Simulation summary

AlRuO4 (space group P21/c)
functional: DFT-r2SCAN
magnetic moment per atom: 0.0 μB/atom

Ba$_2$Bi$_2$O$_7$Rb (space group I4/mmm)
functional: DFT-r2SCAN
magnetic moment per atom: 0.0 μB/atom

AgVP2Se6 (space group P1)
functional: r2SCAN+rVV10
magnetic moment per atom: 0.2 μB/atom
measured: AgVP2Se6 (C2): saturation moment per atom = 0.15 μB (isothermal magnetization)

AgCePb (space group P6$_3$mc)
functional: SCAN+rVV10
magnetic moment per atom: 0.4 μB/atom

MnRu$_6$Ta$_5$ (space group Immm)
functional: DFT-r2SCAN
magnetic moment per atom: 0.5 μB/atom

Ga$_2$GdIr$_2$ (space group I4/mmm)
functional: PBEsol+SOC
magnetic moment per atom: 1.4 μB/atom

Cl$_6$CrLiNa (space group P312)
functional: r2SCAN+U
magnetic moment per atom: 0.2 μB/atom

Ca2MgIr2 (space group Immm)
functional: DFT-r2SCAN
magnetic moment per atom: 0.1 μB/atom

Br$_6$EuSn$_2$ (space group R$\bar{3}$m)
functional: r2SCAN+rVV10
magnetic moment per atom: 0.8 μB/atom

S$_4$UY (space group C2/m)
functional: r2SCAN+rVV10
magnetic moment per atom: 0.0 μB/atom

GeHf$_2$Os$_3$ (space group R$\bar{3}$m)
functional: DFT-r2SCAN
magnetic moment per atom: 0.0 μB/atom

CoHfIr$_3$Re$_3$ (space group P$\bar{6}$m2)
functional: DFT-r2SCAN
magnetic moment per atom: 0.0 μB/atom

Bi$_3$Sn$_3$Ti$_{10}$ (space group P$\bar{6}$2m)
functional: DFT-r2SCAN
magnetic moment per atom: 0.2 μB/atom

Fe5N (space group C2/m)
functional: DFT-r2SCAN
magnetic moment per atom: 2.2 μB/atom

Li2Tl3NpF9 (space group P-3m1)
functional: DFT-r2SCAN
magnetic moment per atom: 0.2 μB/atom

InS$_5$TaTl$_2$ (space group P2$_1$)
functional: DFT-r2SCAN
magnetic moment per atom: 0.0 μB/atom

CrFe$_3$Ni$_2$O$_{24}$P$_6$ (space group R3)
functional: r2SCAN+U
magnetic moment per atom: 0.2 μB/atom

hexagonal close-packed Ni, biaxial ε$_∥$ = -2%, (10$\bar{1}$0) plane
functional: DFT (LDA)
magnetic moment per atom: 0.6 μB/atom
measured: unstrained Ni (Fm-3m): saturation moment per atom = 0.604 μB (extrapolated to 0 K)

AgRhSc$_3$ (space group Cmcm)
functional: DFT-r2SCAN
magnetic moment per atom: 0.3 μB/atom

Mg2Al2O5 (space group Ima2)
functional: DFT-r2SCAN
magnetic moment per atom: 0.0 μB/atom

Hf2Mn2CoGa (space group C2/m)
functional: DFT-r2SCAN
magnetic moment per atom: 0.0 μB/atom

Cs$_5$P$_2$SbSn (space group Pnma)
functional: r2SCAN+rVV10
magnetic moment per atom: 0.0 μB/atom

ordered Hg$_{0.5}$Cd$_{0.5}$Te (space group Pbam)
functional: DFT-r2SCAN
magnetic moment per atom: 0.0 μB/atom

CoFe$_3$Ti$_4$ (space group Im$\bar{3}$m)
functional: DFT-r2SCAN
magnetic moment per atom: 0.1 μB/atom